Experimental results

Measurements on Mg3Au (P63cm, 24 atoms per cell) yield a unit-cell volume of 479 Å³. By experiment, one obtains for PdTe (hexagonal NiAs-type, P63/mmc, 4 atoms per cell, 300 K, powder XRD) a unit-cell volume of 85 Å³. Measurements on CeCoSi3 (I4mm, Z = 2) yield a unit-cell volume of 164 Å³. Measurements on FeClO (Pmmn, 6 atoms per cell, diffraction) yield a unit-cell volume of 99 Å³. Measurements on MoN (Bh (WC type), P-6m2, 2 atoms per cell) yield a unit-cell volume of 20 Å³. Measurements on Rb4GeO4 (P21/c, 36 atoms per cell, diffraction) yield a unit-cell volume of 743 Å³. By experiment, one obtains for B13O2 (R-3m, hexagonal axes, Z = 3) a unit-cell volume of 307 Å³. By experiment, one obtains for Pr3Ni6Ga2 (Ce3Ni6Si2 type, Im-3m, 44 atoms per cell) a unit-cell volume of 740 Å³. Measurements on TmNi2Ge2 (CeAl2Ga2 type, I4/mmm, Z = 2) yield a unit-cell volume of 156 Å³. Measurements on NdZnSbO (ZrCuSiAs type, tetragonal, P4/nmm, Z = 2, 300 K, X-ray diffraction) yield a unit-cell volume of 164 Å³. Measurements on ZrSiO4 (zircon, I41/amd, Z = 4) yield a unit-cell volume of 261 Å³. By experiment, one obtains for CoF2 (rutile, P42/mnm, 6 atoms per cell) a unit-cell volume of 70 Å³. By experiment, one obtains for C3H9NBr2 (P21/c, Z = 4, 296 K, diffraction) a unit-cell volume of 707 Å³. Measurements on CuN3 (I41/a, Z = 8) yield a unit-cell volume of 421 Å³. Measurements on HgTe (F-43m, 8 atoms per cell) yield a unit-cell volume of 270 Å³. By experiment, one obtains for InAs (F-43m, Z = 4, 298 K) a unit-cell volume of 222 Å³.